orthorhombic ThSn<sub>2</sub> (space group Cmcm, #63) by r²SCAN → plasma energy 3.02 eV, v<sub>F</sub>,rms 5.26 ×10⁵ m/s, product of resistivity and mean free path 31.4 ×10⁻¹⁶ Ω m², lowest free-carrier plasma energy 2.16 eV, maximum Drude plasma frequency 3.36 eV, ρλ product along the best axis 26.5 ×10⁻¹⁶ Ω m²
tetragonal Ti<sub>2</sub>FeIn (space group P4/mmm, #123) by GGA-PBEsol → E<sub>form</sub> -0.29 eV per atom
orthorhombic Sc<sub>3</sub>InGaN<sub>5</sub> (space group Imm2, #44), -4.5% biaxial strain in the (001) plane, other dimensions held by r²SCAN → hole effective mass m<sub>h</sub>* harmonically averaged over directions 0.476 m_e, ΔE vs. the undeformed cell 83.59 meV per atom, ⟨σ<sub>∥</sub>⟩ (tension positive) -28.54 GPa
tetragonal Sr<sub>5</sub>Si<sub>3</sub> (space group I4/mcm, #140), Sr 3d XPS peak, reference: strontium, in space group 225 by r²SCAN → binding energy with respect to E<sub>F</sub> 133.18 eV, XPS chemical shift -1.02 eV, initial-state contribution to the core-level shift -1.15 eV, screening contribution to ΔE<sub>B</sub> 0.13 eV
monoclinic NiRhO<sub>4</sub> (space group P2/m, #10) by HSE → calculated energy gap for one spin direction 1.77 eV
FeTiTe (space group F-43m) by r2SCAN with spin–orbit coupling (remark: The undoped crystal's own electrons and holes change the coefficient by 10 μV/K or more up to 10¹⁸ per cm³ at 900 K, and the second set's often at heavier doping and lower temperature too. Those values hang on the gap, and on giving electrons and holes the same relaxation time. r2SCAN usually makes a gap too narrow) → S<sub>undoped</sub>(900 K) with DOS scattering -511 μV/K
orthorhombic AcFeO<sub>3</sub> (space group Imma, #74) by r²SCAN → mass per unit volume 8.72 g/cm³, decomposition energy (negative if stable) -108 meV per atom, atomization energy per atom 6.12 eV per atom
orthorhombic CuAlZrS<sub>4</sub> (space group Imma, #74) by r²SCAN → single-axis rms displacement u<sub>rms</sub> (Cu, 0 K) 0.051 Å, single-axis rms displacement u<sub>rms</sub> (Al, 0 K) 0.056 Å, single-axis rms displacement u<sub>rms</sub> (Zr, 0 K) 0.043 Å, single-axis rms displacement u<sub>rms</sub> (S, 0 K) 0.050 Å
trigonal FeTiSbO<sub>6</sub> (space group P-31c, #163), 121Sb Mössbauer spectrum by r²SCAN → Sb isomer shift relative to InSb 8.08 mm/s, e²qQ for Sb -1.70 mm/s, principal EFG component V<sub>zz</sub> at the Sb site 3.88 ×10²¹ V/m², EFG asymmetry parameter η at the Sb site 0.00
half-Heusler ScPdSb, point defect H<sub>i</sub>, in the growth that favours it most by r2SCAN with HSE06 band edges → charge-state +1 formation energy (E<sub>F</sub> at the VB maximum) 1.92 eV, charge-state 0 formation energy (E<sub>F</sub> at the VB maximum) 1.94 eV, charge-state -1 formation energy (E<sub>F</sub> at the VB maximum) 1.96 eV
tetragonal molybdenum dioxide (001)/cadmium cyanamide (01-12) by r2SCAN+rVV10 → minimum interfacial distance 2.16 Å, interface dipole potential step ΔV 0.95 eV
Ca2Os2Si2C (space group C2/m) by r2SCAN+SOC → E<sub>form</sub> -0.58 eV per atom
Li2Sc2STe3 (space group C2), on the lattice of Li2In2STe3 by HSE → calculated band gap 2.40 eV
CaRhBi (space group Pnma) by r2SCAN+rVV10 → V/N 22.8 Å3/atom
orthorhombic ScMg<sub>5</sub> (space group Cmmm, #65) by r²SCAN → σ<sub>abs</sub>/V for a small spherical nanoparticle in water at λ = 400–700 nm 14 μm²/μm³, σ<sub>abs</sub>/V for a small spherical nanoparticle in water at λ = 700–1350 nm 4.4 μm²/μm³
Na2(H2SeO3)(SeO4)·H2O (space group Cmc21) by r²SCAN → conduction-band density-of-states effective mass 4.9 m_e, conduction band effective density of states N<sub>c</sub> at room temperature 2.7e+20 cm⁻³, ΔE to next CB 0.27 eV, hole effective mass 3.9 m_e, m<sub>dh</sub>* 5.7 m_e, VB effective density of states at room temperature 3.4e+20 cm⁻³
rhombohedral Sc<sub>3</sub>AuZn<sub>8</sub> (space group R3m, #160) by r²SCAN → R at λ = 450 nm 53 %, R at λ = 550 nm 57 %, R at λ = 633 nm 62 %, R at λ = 650 nm 63 %
γ-Fe2SiO4 (space group Fd-3m) by r2SCAN+U → shear modulus G 66 GPa, Young's modulus 178 GPa; vs experimental value: shear modulus = 73.6 GPa (ultrasonic interferometry); Fe2SiO4 (Pnma): Young's modulus = 141 GPa (296 K, from the bulk modulus and Poisson's ratio measured by Chung)
C8H6N2O5W (space group P-1) by r²SCAN → bandgap (r2SCAN, SOC not included) 2.95 eV
orthorhombic Hf<sub>2</sub>CuC (space group Cmcm, #63) by r²SCAN → ρλ product along the least favorable axis 22.1 ×10⁻¹⁶ Ω m²
Zr26TiO54 (space group Fm-3m) by r²SCAN → E<sub>form</sub> -3.67 eV per atom
4H-SiC, B<sub>C</sub>–C<sub>i</sub> complex by HSE (remark: B_C–C_i(+1) has rearranged away from the named sites) → binding energy of the complex (> 0 is attractive) for B<sub>C</sub><sup>-</sup> + C<sub>i</sub><sup>2+</sup> → (B<sub>C</sub>–C<sub>i</sub>)<sup>+</sup> 3.52 eV
YIn2AlSb4 (space group I4/mmm) by PET-MAD-S 1.6 (machine-learned potential) → E<sub>form</sub> -0.28 eV per atom
epitaxial SrZr<sub>0.75</sub>Ti<sub>0.25</sub>O<sub>3</sub>/germanium (001), with 0 added O atoms by r2SCAN+rVV10 (remark: an idealized interface; not checked against measurements) → inverse interface capacitance 1/C<sub>i</sub> (ions frozen) 8.4 m²/F, extra SiO₂-equivalent thickness with electronic screening only 2.9 Å